First-principles data

MnPd3Ag4 (Immm) (no spin) was studied in optB88-vdW, where its computed VBM–CBM gap equals 0.00 eV. Within HSE, barium silver chromium selenide (BaAgCrSe3) (P21/m, monoclinic) is found to have a computed VBM–CBM gap of 1.19 eV. C46H26Br6N8O12 (P-1, triclinic) (at a pressure of 3 GPa) was studied in DFT-LDA, where its computed VBM–CBM gap equals 1.15 eV. In experiments on Ga4SnSe7 (Pc), the band gap is 2.55 eV. gallium tin selenide (Ga4SnSe7) (Pc, monoclinic) (structure relaxed with r2SCAN+rVV10) was studied in G0W0 from r²SCAN, where its computed VBM–CBM gap equals 3.02 eV. Within HSE, Sr2(PO4)I (P21/c) is found to have a computed VBM–CBM gap of 5.37 eV. Within HSEsol, lanthanum nickel nitride (La3Ni2N6) (I4/mmm, tetragonal) (lattice fixed to that of La3Ni2O6) is found to have a computed VBM–CBM gap of 0.00 eV. Within HSE06+D3, Al2SeSBrCl (Pm, monoclinic) (SL with (m, n) = (1, 1)) is found to have a computed VBM–CBM gap of 3.62 eV. Within WC, Co2HfGa intermetallic (P4/mmm, tetragonal) (+3% (001) biaxial strain, out-of-plane dimension fixed) is found to have a computed VBM–CBM gap of 0.00 eV.